Simulation summary

formula & symmetry & case & observed & method & remark & result \\
\hline
Y2Zn6Al & C2/m & - & - & r2SCAN meta-GGA & - & avg. Bader vol. (Y) 16.4 Å³; avg. Bader vol. (Zn) 18.7 Å³; avg. Bader vol. (Al) 15.2 Å³ \\
In2O3 & Ia-3 & Va(In)-mediated Ti(In) diffusion, bixbyite, charge state -2 & - & HSE06 hybrid DFT & The lowest form's or the saddle's largest moves, in the smaller cell and then in HSE06, add up to over 0.8 Å, so HSE06's value is less sure & migration barrier for 3D percolation 2.59 eV; energy of the highest saddle point for an impurity jump 2.57 eV \\
VAu & P21/m & (010) surface plane, 5.5-Å-thick slab & - & WC & - & surface energy σ 1.77 J m-2 \\
La12AgTa3O28 & P2/m & (110) surface plane & - & r2SCAN meta-GGA & may be polar & surface energy σ 1.00 J m-2 \\
Al2O3 & Pna21 & Co on Al's site, site 4a at 0.18 0.66 0.01 & - & HSE06 hybrid DFT & - & ε(+/0) − E_v 0.74 eV; donor ionization energy (+/0) 6.25 eV; acceptor ionization energy (0/−) 2.77 eV; E_c − ε(0/−) 4.22 eV; ε(−/2−) − E_v 6.21 eV; E_c − ε(−/2−) 0.79 eV \\
NiMnO(BO3) & Pc & - & - & r²SCAN+U shifted to the HSE06 gap & - & real part of the refractive index at 589 nm with the electric field 26° off the a axis 2.03; principal refractive index at 589 nm (axis inclined 29° to c) 2.27; n_b(589 nm) 2.35 \\
Ag2GeF7 & C2/c & - & - & r2SCAN meta-GGA & - & energy above the convex hull 63 meV per atom; E_coh 3.50 eV atom⁻¹; density ρ 4.34 g/cm^3 \\
Mg2ZnP2 & P3m1 & - & - & r2SCAN meta-GGA & - & c_V(298 K) 0.639 J g⁻¹ K⁻¹ \\
MgFeGeO4 & Imma & at 300 K & - & r²SCAN+U & - & lattice thermal conductivity (k_L) 20 W m-1 K-1; κ_L (isotopically pure) 21 W m-1 K-1; κ_lat (grain size 100 nm) 11 W m-1 K-1; thermal diffusivity due to phonons 6.9 mm²/s; volumetric heat capacity at constant volume 2.96 MJ/(m³ K); heat-capacity-weighted phonon–phonon linewidth in per cent of frequency 1.3 \\
BiMnO(AsO4) & P-1 & at 300 K & - & r²SCAN+U & - & third-order force as a percentage of the second-order force for classical thermal displacements 16; % of heat-carrying phonon scattering from 4ph processes 7; wave-like tunneling share of κ_L in percent 9 \\
C14H8CuF4N4O4 & P-1 & - & volume 11.05 Å³/atom (293 K, diffraction) & r²SCAN+rVV10 & - & atomic volume 10.3 Å^3/atom \\
Mg4Te3S & Pmn21 & I on Te's site, site 2a at 0 0.16 0.61, in the growth that favours it most & - & r²SCAN+rVV10 with HSE06 band edges & further charges may be stable & ΔE_f(q = +1) with the Fermi energy at the VBM -1.67 eV \\
Th2As2Se & P-3m1 & - & - & LDA+SOC & - & atomic volume 26.0 Å^3/atom \\
Y2Pt3AlGe4 & P-4m2 & - & - & r2SCAN meta-GGA & - & atomic volume 18.3 Å^3/atom \\
Hf2ZrSe6 & C2/m & - & - & HSE06+SOC & - & thermoelectric power of the undoped crystal along its lowest-resistivity direction at 600 K 24 uV/K; thermoelectric power of the undoped crystal along its lowest-resistivity direction at 900 K -35 uV/K; 600 K undoped thermopower along the axis of second-highest σ 90 uV/K; 900 K undoped thermopower along the axis of second-highest σ 17 uV/K; intrinsic S at T = 600 K along the principal axis with the smallest σ -364 uV/K; intrinsic S at T = 900 K along the principal axis with the smallest σ -146 uV/K \\
YOF & Pnma & - & YOF (orthorhombic): refractive index 1.76 (at 589 nm) & r2SCAN meta-GGA & - & ε_inf 3.15; lattice contribution to the static dielectric constant 8.28; optical index n 1.77; birefringence Δn 0.134; reflectance in the transparent region below the gap 0.078; electronic polarisability 4.10 Å³ per formula unit \\
Cs4BiPa3O12 & Im-3m & - & - & r²SCAN shifted to the HSE06 gap & - & long-wavelength index of refraction 2.17; ε_inf 4.70; n(589 nm) 2.29; direct absorption edge (α = 1 μm⁻¹) 2.64 eV; theoretical excess of the optical onset over the energy gap 0.37 eV; direct absorption edge (α = 10 μm⁻¹) 2.93 eV \\
ZrMnP2S & I4/mmm & - & - & r²SCAN+rVV10 & - & net spin moment 0.00 μB per atom \\
ZnS & P63/mmc & - & ZnS (4-layer polytype, P63mc): volume 19.81 Å³/atom (diffraction) & HSE06 hybrid DFT & - & atomic volume 20.1 Å^3/atom \\
Pm-3m SrMg(100) on I4/mmm Ba2SnO4(001) & - & - & - & r²SCAN+rVV10 & - & shortest nearest-neighbor distance across the interface 2.02 Å; potential step due to the interface dipole 2.83 eV \\
DyMn2 & Cmcm & - & - & r2SCAN meta-GGA & - & density of electronic states at ε_F 0.80 per eV per atom \\
Te2Se & R3m & biaxially strained by -1.2% in the (0001) plane & - & rev-vdW-DF2 & - & lowest zone-center optical phonon frequency (negative if imaginary) 91.96 cm^-1; orientation-averaged phonon thermal conductivity at 300 K 3.464 W m-1 K-1; lattice contribution to the thermal conductivity normal to the c axis at 300 K 4.644 W m-1 K-1; c-axis lattice thermal conductivity at 300 K 1.104 W m-1 K-1; average lattice thermal conductivity of the isotopically pure crystal at 300 K 3.505 W m-1 K-1 \\
Ag4SiO4 & P42/n & free holes & - & r²SCAN+SOC & The undoped crystal's own electrons and holes change the coefficient by 10 μV/K or more up to 10¹⁸ per cm³ at 900 K, and the second set's often at heavier doping and lower temperature too. Those values hang on the gap, and on giving electrons and holes the same relaxation time. r2SCAN usually makes a gap too narrow. HSE06 gives these bands a gap of 1.84 eV & thermopower S with 1e+18 carriers/cm³ at 600 K 680 uV/K; thermopower S with 1e+19 carriers/cm³ at 600 K 482 uV/K; thermopower S with 1e+20 carriers/cm³ at 600 K 287 uV/K; thermopower S with 1e+21 carriers/cm³ at 600 K 115 uV/K \\
LiVCoGa & F-43m & - & - & r2SCAN meta-GGA & - & ⟨q_Bader⟩(Li) 0.81 e; ⟨q_Bader⟩(V) 0.86 e; ⟨q_Bader⟩(Co) -1.21 e; ⟨q_Bader⟩(Ga) -0.46 e \\